DFT results

| compound | symmetry | measured | method | electron–phonon coupling constant λ | proportion of the total e-ph coupling strength λ carried by the three lowest-lying branches [%] | superconducting transition temperature [K] | anisotropic superconducting transition temperature [K] | phonon-enhanced Sommerfeld coefficient [mJ/(K² mol of formula units)] | total density of states at E$_{F}$ (spin up + spin down) [per eV per atom] |
|---|---|---|---|---|---|---|---|---|---|
| trigonal Nb$_{2}$C | P$\bar{3}$m1 | NbC0.5 (alloy, orthorhombic): Sommerfeld coefficient = 0.839 mJ/(mol K²) | DFT-r2SCAN | 0.21 | 52 | 0.00 | 0.00 | 2.1 | 0.24 |
| orthorhombic LaRh$_{3}$Si$_{2}$ | Imma | Sommerfeld coefficient = 3 mJ/(mol K²) (below about 7 K, from the heat capacity, on a polycrystal) | DFT-r2SCAN | 0.13 | 24 | 0.00 | 0.00 | 2.4 | 0.15 |
| L12 PdCu$_{3}$ | - | PdCu3 (disordered fcc (A1), Fm-3m): Sommerfeld coefficient = 3.08 mJ/(mol K²) | DFT-r2SCAN | 0.13 | 35 | 0.00 | 0.00 | 4.1 | 0.39 |
| B2 TiFe | - | Sommerfeld coefficient = 0.18 mJ/(mol K²) (CsCl type, annealed) | DFT-r2SCAN | 0.10 | 47 | 0.00 | 0.00 | 0.97 | 0.19 |
| orthorhombic V$_{2}$C | - | VC0.5 (alloy, orthorhombic, Pbcn): Sommerfeld coefficient = 2.27 mJ/(mol K²) | DFT-r2SCAN | 0.31 | 23 | 0.00 | 0.00 | 4.3 | 0.46 |
| AlB2-type HfB$_{2}$ | - | Sommerfeld coefficient = 0.999 mJ/(mol K²) | DFT-r2SCAN | 0.14 | 51 | 0.00 | 0.00 | 0.68 | 0.08 |
| CsCl-type FeSi | - | FeSi (cubic, P213): Sommerfeld coefficient = 5.1 mJ/(mol K²) (linear term below 0.1 K, from defect-induced carriers) | DFT-r2SCAN | 0.06 | 85 | 0.00 | 0.00 | 0.27 | 0.05 |
| B20 NiSi | P213 | NiSi (Pnma): Sommerfeld coefficient = 1.73 mJ/(mol K²) | DFT-r2SCAN | 0.24 | 34 | 0.00 | 0.00 | 1.6 | 0.27 |